Niobium (Nb)
Ionization energy: 652 kJ/mol

Hydrogen (H)
Ionization energy: 1312 kJ/mol

Iodine (I)
Ionization energy: 1008 kJ/mol

Holmium (Ho)
Ionization energy: 581 kJ/mol